Simulation summary

ZrPd2Zn2 [C2/m] by r²SCAN → shear modulus 30.2 GPa, tensile modulus 84.7 GPa, Poisson's ratio σ 0.40, ρ 9.21 g/cm³, bulk modulus −V(∂P/∂V) 141 GPa, universal anisotropy factor AU 3.6
Y4MgGa12 [Im-3m] by r²SCAN → shear modulus 35.5 GPa, tensile modulus 92.0 GPa, Poisson's ratio σ 0.29, ρ 6.12 g/cm³, bulk modulus −V(∂P/∂V) 74.7 GPa, universal anisotropy factor AU 0.39
α-SnS [Pnma] by r2SCAN+rVV10 → shear modulus 22 GPa, tensile modulus 54 GPa [observed: shear modulus 23.1 GPa (at room temperature, from the speeds of sound, on a sintered polycrystal), Young's modulus 39.6 GPa (ultrasonic pulse echo)]
MgIn4SnSe8 [R3m] by r2SCAN+rVV10 → shear modulus 13.0 GPa, tensile modulus 36.1 GPa, Poisson's ratio σ 0.39, ρ 5.44 g/cm³, bulk modulus −V(∂P/∂V) 55.4 GPa, universal anisotropy factor AU 2.8
Ba4AuZn3 [#25] by r²SCAN → shear modulus 4.7 GPa, tensile modulus 13.2 GPa, Poisson's ratio σ 0.41, ρ 5.64 g/cm³, bulk modulus −V(∂P/∂V) 23.8 GPa, universal anisotropy factor AU 5.2
Mg8Sb [#139] by r²SCAN → shear modulus 15.6 GPa, tensile modulus 41.7 GPa, Poisson's ratio σ 0.33, ρ 2.57 g/cm³, bulk modulus −V(∂P/∂V) 41.8 GPa, universal anisotropy factor AU 1.2
Hf3ZrN2 [#12] by r²SCAN → shear modulus 99 GPa, tensile modulus 251 GPa
hexagonal Mn3Ge by r²SCAN → shear modulus 61 GPa
MnHfO3 [Pba2] by r2SCAN+U → shear modulus 64 GPa, tensile modulus 171 GPa
MgV2O2F6 [#1] by r2SCAN+U → shear modulus 27.6 GPa, tensile modulus 66.4 GPa, Poisson's ratio σ 0.20, ρ 3.04 g/cm³, bulk modulus −V(∂P/∂V) 36.0 GPa, universal anisotropy factor AU 1.2
PtCdBi [#216] by r2SCAN+rVV10 → shear modulus 28 GPa, tensile modulus 76 GPa
Sr2Pt4InGa3 [P-4m2] by r²SCAN → shear modulus 14.0 GPa, tensile modulus 40.1 GPa, Poisson's ratio σ 0.43, ρ 10.3 g/cm³, bulk modulus −V(∂P/∂V) 100 GPa, universal anisotropy factor AU 13
Sc2Rh4Ir2C [#139] by r²SCAN → shear modulus 119 GPa, tensile modulus 307 GPa, Poisson's ratio σ 0.29, ρ 11.9 g/cm³, bulk modulus −V(∂P/∂V) 241 GPa, universal anisotropy factor AU 0.15
LaScPt2Sn2 [P-3m1] by r²SCAN → shear modulus 43.1 GPa, tensile modulus 114 GPa, Poisson's ratio σ 0.32, ρ 10 g/cm³, bulk modulus −V(∂P/∂V) 100 GPa, universal anisotropy factor AU 0.91
Sr4Zn3Ga [#25] by r²SCAN → shear modulus 13 GPa, tensile modulus 35 GPa
In2Al3Sb5 [#119] by r2SCAN+rVV10 → shear modulus 28 GPa, tensile modulus 71 GPa
ScZnSb2 [#8] by r²SCAN → shear modulus 24.4 GPa, tensile modulus 65.3 GPa, Poisson's ratio σ 0.34, ρ 6.51 g/cm³, bulk modulus −V(∂P/∂V) 66.0 GPa, universal anisotropy factor AU 1.0
Sr3SmRhO6 [R-3c] by r²SCAN → shear modulus 62.8 GPa, tensile modulus 160 GPa, Poisson's ratio σ 0.27, ρ 6.38 g/cm³, bulk modulus −V(∂P/∂V) 115 GPa, universal anisotropy factor AU 0.37
TbInO3 [P63cm] by r²SCAN → shear modulus 64.4 GPa, tensile modulus 170 GPa, Poisson's ratio σ 0.32, ρ 7.57 g/cm³, bulk modulus −V(∂P/∂V) 160 GPa, universal anisotropy factor AU 0.09
Au2SnTe3 [#44] by r2SCAN+rVV10 → shear modulus 13.9 GPa, tensile modulus 38.5 GPa, Poisson's ratio σ 0.38, ρ 7.74 g/cm³, bulk modulus −V(∂P/∂V) 54.2 GPa, universal anisotropy factor AU 1.1
ScTaCo2Sb2 [#31] by r²SCAN → shear modulus 88.1 GPa, tensile modulus 220 GPa, Poisson's ratio σ 0.25, ρ 9.15 g/cm³, bulk modulus −V(∂P/∂V) 146 GPa, universal anisotropy factor AU 0.09
BaCoO2 [P3121] by r²SCAN → shear modulus 31 GPa, tensile modulus 83 GPa
Sc2MgZn3 [#164] by r²SCAN → shear modulus 46.9 GPa, tensile modulus 116 GPa, Poisson's ratio σ 0.24, ρ 4.81 g/cm³, bulk modulus −V(∂P/∂V) 75.5 GPa, universal anisotropy factor AU 1.3
Mn3GeC [#221] by r²SCAN → shear modulus 62 GPa, tensile modulus 153 GPa
Ba8Pd3As [#166] by r2SCAN+rVV10 → shear modulus 5.6 GPa, tensile modulus 14.9 GPa, Poisson's ratio σ 0.32, ρ 4.39 g/cm³, bulk modulus −V(∂P/∂V) 13.5 GPa, universal anisotropy factor AU 0.96
TlCd3O(OH)4F3 [P1] by r2SCAN+rVV10 → shear modulus 29 GPa, tensile modulus 79 GPa
Y3Ag4AlS8 [#12] by r2SCAN+rVV10 → shear modulus 19.7 GPa, tensile modulus 53.3 GPa, Poisson's ratio σ 0.35, ρ 4.95 g/cm³, bulk modulus −V(∂P/∂V) 46.6 GPa, universal anisotropy factor AU 4.9
Y2Rh6B [#225] by r²SCAN → shear modulus 85.7 GPa, tensile modulus 223 GPa, Poisson's ratio σ 0.30, ρ 9.83 g/cm³, bulk modulus −V(∂P/∂V) 189 GPa, universal anisotropy factor AU 0.10
Mn2Ir [#139] by r²SCAN → shear modulus 99 GPa, tensile modulus 239 GPa
MnCrAsO6 [#102] by r2SCAN+U → shear modulus 131 GPa, tensile modulus 333 GPa, Poisson's ratio σ 0.27, ρ 5.46 g/cm³, bulk modulus −V(∂P/∂V) 240 GPa, universal anisotropy factor AU 1.8
NaLiLa6Co4Zn2B4 [#99] by r2SCAN+rVV10 → shear modulus 30 GPa, tensile modulus 72 GPa
Ag5SF2 [Cm] by r²SCAN → shear modulus 14.2 GPa, tensile modulus 40.0 GPa, Poisson's ratio σ 0.41, ρ 7.71 g/cm³, bulk modulus −V(∂P/∂V) 68.5 GPa, universal anisotropy factor AU 0.86